| Formula | Space group | System | experimental value | Functional | Remark | Maximum zone-center phonon frequency (no LO-TO splitting) [cm-1] |
|---|---|---|---|---|---|---|
| rock-salt SrO | - | (001) plane strained biaxially by -2% | unstrained SrO (Fm-3m): highest zone-centre phonon 227 cm⁻¹ (infrared dielectric response) | PBEsol | without LO-TO splitting | 248 |
| B1 PbSe | - | [001] axis strained uniaxially by +3.6% | unstrained PbSe (NaCl type, Fm-3m): zone-centre TO phonon 44 cm⁻¹ (77 K) | PBEsol | without LO-TO splitting | 53 |
| Sb<sub>2</sub>S<sub>3</sub> | P2<sub>1</sub>/m, No. 11 | - | - | r2SCAN | without LO-TO splitting | 339 |
| half-Heusler YPdBi | F-43m | - | - | PET-OMAD-S (machine-learned potential) | without LO-TO splitting | 162 |
| B2 TiRu | - | - | - | r2SCAN | without LO-TO splitting | 228 |
| SnSi | F-43m, No. 216 | (111)-plane biaxial strain: -4.5%, cell clamped out of plane | - | GFN1-xTB (tight binding) | without LO-TO splitting | 411 |
| TiWO5 | Amm2 | - | - | MACE-MPA-0 (machine-learned potential) | without LO-TO splitting | 800 |
| LiReO4 | I41/a | - | - | r2SCAN | without LO-TO splitting | 992 |